{"formula": "SrCa₂Sc₆O₁₂", "sg": "P3̄", "xc": "r2SCAN meta-GGA", "remark": "has imaginary modes; without LO-TO splitting", "highest zone-center phonon frequency [cm⁻¹]": 663}
{"formula": "Pa₂SBr₂", "sg": "R3̄m", "xc": "HSE06 hybrid DFT", "calculated band gap [eV]": 0.00}
{"formula": "SrAuGa", "sg": "Pnma", "xc": "r2SCAN meta-GGA", "density [g/cm³]": 8.33, "energy above competing phases [meV/atom]": 25, "cohesive energy [eV/atom]": 3.39, "states at Fermi level [per eV per atom]": 0.44}
{"formula": "LuHS", "sg": "P-6m2", "xc": "r2SCAN meta-GGA", "energy above hull [meV/atom]": 0.0, "cohesive energy [eV/atom]": 4.91, "density [g/cm³]": 8.23}
{"formula": "MgCu4Sn", "sg": "F-43m", "xc": "PBEsol+SOC", "highest phonon energy [meV]": 39}
{"formula": "Ga₂AlN₃", "sg": "P3m1", "case": "-1% (0001) biaxial strain", "xc": "HSE06 hybrid DFT", "calculated smallest direct gap [eV]": 3.863, "energy relative to the unstrained cell [meV/atom]": 3.269, "mean in-plane stress, positive in tension [GPa]": -4.807, "expt.": "Ga2AlN3 (alloy, P63mc): band gap = 4.09 eV (film, photoluminescence peak)"}
{"formula": "Na₄MnGe₂Se₆", "sg": "C2", "xc": "r2SCAN meta-GGA", "hole mass (at 7° from the normal to the ab plane) [m_e]": 4.5, "hole mass (along b) [m_e]": 5.2, "hole mass (at 7° from a) [m_e]": 10}
{"formula": "amorphous Hf51Ti35Zr14 oxide", "xc": "r2SCAN+rVV10", "remark": "a learned potential made the glass", "electronic dielectric constant": 4.82, "static dielectric constant": 27.0}
{"formula": "Sn₀.₃₇₅Zr₀.₆₂₅O₂", "sg": "Pbcn", "case": "substitutionally disordered alloy", "xc": "r2SCAN meta-GGA", "mixing energy [meV/atom]": 36.9, "interaction parameter [eV per shared site]": 0.473, "density [g/cm³]": 6.04, "volume above Vegard's law [%]": 3.2}
{"formula": "CsRbBiF₆", "sg": "P3̄1c", "xc": "r2SCAN shifted to the HSE06 gap", "refractive index at long wavelengths": 1.48, "electronic permittivity": 2.20, "refractive index at 589 nm": 1.50, "birefringence at long wavelengths": 0.019}
{"formula": "SrPbMo₂O₈", "sg": "I4̄", "xc": "HSE06+BSE", "energy of the lowest bright exciton [eV]": 3.706, "refractive index at 589 nm with excitons": 2.268}
{"formula": "LiPuBr5", "sg": "C2/c", "xc": "r2SCAN+U", "nearest neighbours (Li–Br) [Å]": 2.52, "nearest neighbours (Pu–Br) [Å]": 2.73}
{"formula": "Sr₂ReO₄", "sg": "I4/mmm", "case": "transition: Néel", "xc": "HSE06 fit to orders, Monte Carlo", "Néel temperature by the fit to orders in HSE06 [K]": 601}
{"formula": "SrPdSn", "sg": "C2/m", "xc": "r2SCAN meta-GGA", "resistivity times mean free path along worst axis [×10⁻¹⁶ Ω m²]": 40.5}
{"formula": "RbAg₂F₅", "sg": "C2/c", "xc": "r2SCAN meta-GGA", "volume [Å³ per atom]": 17.8}
{"formula": "Li₂YBiS₄", "sg": "P2/m", "xc": "r2SCAN meta-GGA", "electron density of states mass [m_e]": 1.5, "effective density of conduction states at 300 K [per cm³]": 4.4e+19, "distance to the next conduction band [eV]": 0.06, "hole mass [m_e]": 0.45, "hole density of states mass [m_e]": 0.57, "effective density of valence states at 300 K [per cm³]": 1.1e+19}